{"compound": "PtAgBi2", "space_group": "P-3m1, trigonal", "method": "r2SCAN+rVV10", "mass per unit volume [g/cm3]": 12.41, "ΔE vs. competing phases [meV/atom]": 67, "cohesive energy Ec [eV per atom]": 3.74, "DOS at the Fermi level [per eV per atom]": 0.34}
{"compound": "Sr8In", "space_group": "I4/mmm", "method": "DFT (r2SCAN)", "L*": 82, "a*": 0.00, "CIELAB b* (+ yellow, − blue)": 8, "chroma C*": 8}
{"compound": "Ti4Ta9V5Ge6C12", "space_group": "P3m1, trigonal", "method": "DFT (r2SCAN)", "ΔE vs. competing phases [meV/atom]": 17, "DOS at the Fermi level [per eV per atom]": 0.42}
{"compound": "Mo4CuGeC2", "space_group": "P-6m2, hexagonal", "method": "DFT (PBEsol)", "mean atomic volume [Å³ per atom]": 12.8}
{"compound": "K2ScTlI6", "space_group": "R3, rhombohedral", "system": "I-site Se (site 2 of 2), site fraction 1/24", "method": "DFT (LDA)", "net spin magnetisation per cell [μ_B]": 1, "largest atomic spin magnetic moment [μ_B]": 0.622}
{"compound": "(001)-oriented RbInSb4 surface", "space_group": "C2, monoclinic", "method": "r2SCAN+rVV10", "remark": "may be polar", "surface energy σ [J m⁻²]": 0.44}
{"compound": "C15 HfCo2", "space_group": "Fd-3m", "lab value": "formation enthalpy -118.2 kJ/mol, or -0.4084 eV/atom (298 K, direct synthesis calorimetry)", "method": "MACE-MPA-0 (a learned potential that was trained on PBE), at its own relaxed structure and not DFT's", "enthalpy of formation [eV per atom]": -0.37}
{"compound": "Na2HgSnS3Te", "space_group": "Cm", "system": "on the lattice of Ag2HgSnS3Te", "method": "DFT (PBEsol)", "remark": "without LO-TO splitting", "ω_max(Γ) [cm⁻¹]": 362}
{"compound": "C8H18N2O12Se2V2", "space_group": "P-1, triclinic", "method": "r2SCAN+U+rVV10", "shortest N–H bond length [angstrom]": 1.05, "shortest H–C bond length [angstrom]": 1.09, "shortest C–O bond length [angstrom]": 1.25, "shortest V–O bond length [angstrom]": 1.61, "shortest H–O bond length [angstrom]": 1.65, "shortest O–Se bond length [angstrom]": 1.69}
{"compound": "LiCoO2", "space_group": "Pna2_1, orthorhombic", "method": "r2SCAN+U fit to orders, Monte Carlo", "Néel temperature from energy mapping [K]": 325}
{"compound": "Nb2IrPd", "space_group": "P4/mmm", "method": "DFT (r2SCAN)", "density of electronic states at εF [per eV per atom]": 0.78}
{"compound": "ScCoGe2", "space_group": "Pbam, orthorhombic", "method": "DFT (r2SCAN)", "worst-axis resistivity scaling figure of merit ρ0 × λ [×10⁻¹⁶ Ω m²]": 66.2, "charge-current spin polarization Pj [%]": 6}
{"compound": "GaAlNAs", "space_group": "Pmn2_1, orthorhombic", "method": "DFT (r2SCAN)", "enthalpy of formation [eV per atom]": -0.65}
{"compound": "(010)-oriented Co5Ga surface", "space_group": "C2/m, monoclinic", "system": "terminated by half a layer of CoGa, with 2 Co beneath", "method": "DFT (r2SCAN)", "change in distance of the outermost Co atoms from the slab midplane on relaxation [angstrom]": -0.22, "change in distance of the outermost Ga atoms from the slab midplane on relaxation [angstrom]": 0.00}
{"compound": "Na4Sn2Si3O12", "space_group": "R-3c, rhombohedral", "method": "DFT (r2SCAN)", "mass-specific isochoric heat capacity at 298 K [J/g·K]": 0.623}
{"compound": "Ca2CeF8", "space_group": "C2/m, monoclinic", "method": "DFT (r2SCAN)", "b-axis electron effective mass [m0]": 5.4}